- C7H8BrCuNO (P-1): r²SCAN+rVV10 elastic stiffness constant C24 0.7 GPa, elastic stiffness constant C25 2.5 GPa, elastic stiffness constant C26 -4.0 GPa, elastic stiffness constant C34 -4.5 GPa, elastic stiffness constant C35 -2.5 GPa, elastic stiffness constant C36 1.6 GPa
- rhombohedral AuIn3Te5 (gold indium telluride) (#146): r²SCAN+rVV10 mass density 6.40 g/cm3, energy relative to competing phases 30 meV/atom, cohesion energy 3.03 eV per atom
- rhombohedral Zn3ScAlO6 (zinc scandium aluminum oxide) (#160): r2SCAN meta-GGA (remark: signs depend on the cell's orientation) ionic part of the EO coefficient r13 -0.13 pm/V, ionic part of the EO coefficient r51 -0.01 pm/V, ionic part of the EO coefficient r22 -0.23 pm/V, ionic part of the EO coefficient r33 -0.15 pm/V
- monoclinic CeNa3Sb2Te6 (#12): r²SCAN+rVV10 calculated Eg 1.02 eV
- Ca2GeO4 (P21/c), at 300 K: r2SCAN meta-GGA a-axis lattice thermal conductivity 2.0 W/(m K), b-direction phonon thermal conductivity kph 2.5 W/(m K), κL,c 2.1 W/(m K); vs experiment: Ca2GeO4 (cunyite, Pnma): thermal conductivity = 0.03 W/(cm K) (298 K, Cr4+-doped laser crystal)
- aluminum (110) (Fm-3m)/gallium arsenide (110) (F-43m): r²SCAN+rVV10 (remark: this method failed a lab check: work of separation) W_sep 1.13 J m-2
- monoclinic intermetallic BaMg3Ga (#11): r2SCAN meta-GGA formation energy per atom -0.20 eV per atom
- magnesium scandium selenide spinel, Zr incorporated on the Sc sublattice: DD-RSH-CAM (0/+1) donor level above the valence band 2.05 eV, (0/+1) donor level below the conduction band 0.43 eV
- rhombohedral intermetallic Sr2CaPt7Al2 (#166): r2SCAN meta-GGA ⟨V_Bader⟩(Sr) 17.3 Å³, ⟨V_Bader⟩(Ca) 13.5 Å³, ⟨V_Bader⟩(Pt) 24.0 Å³, ⟨V_Bader⟩(Al) 5.5 Å³
- Ca2Pd6Ga (C2/m), +1% uniaxial strain along [100]: r²SCAN+rVV10 mean density of states in a window of roughly ±0.2 eV centred on EF 0.324 states/eV per atom
- orthorhombic silicon phosphide: HSE06 hybrid DFT calculated Eg 1.87 eV; vs experiment: band gap = 1.71 eV
- In5Ga3Se5S3 (P3m1), N substituting for S (site 1 of 3), 1 in 9: rVV10 (remark: doubtful) net spin magnetization integrated over the cell 0.237 μB, maximum spin magnetic moment on a single atom 0.075 μB
- orthorhombic intermetallic Mn3Fe (#38): r2SCAN meta-GGA principal EFG component Vzz at the Fe site 4.19 ×10²¹ V/m², EFG asymmetry parameter η at the Fe site 0.49
- cubic Cs2KRuH6 (cesium potassium ruthenium hydride) (#225): DFT-LDA C44 16.11 GPa, VRH Poisson's ratio 0.266, speed of sound (longitudinal, polycrystalline) 3.317 km s⁻¹, polycrystalline transverse sound velocity 1.873 km s⁻¹, Debye temperature from elastic constants 245.3 K
- orthorhombic intermetallic Sc6NbAl5 (#71): r2SCAN meta-GGA total magnetic moment per atom 0.00 μB per atom
- BaPtGe (P213): HSE06+SOC S_undoped(300 K) 6 uV/K, S_undoped(600 K) 12 uV/K, S_undoped(900 K) 17 uV/K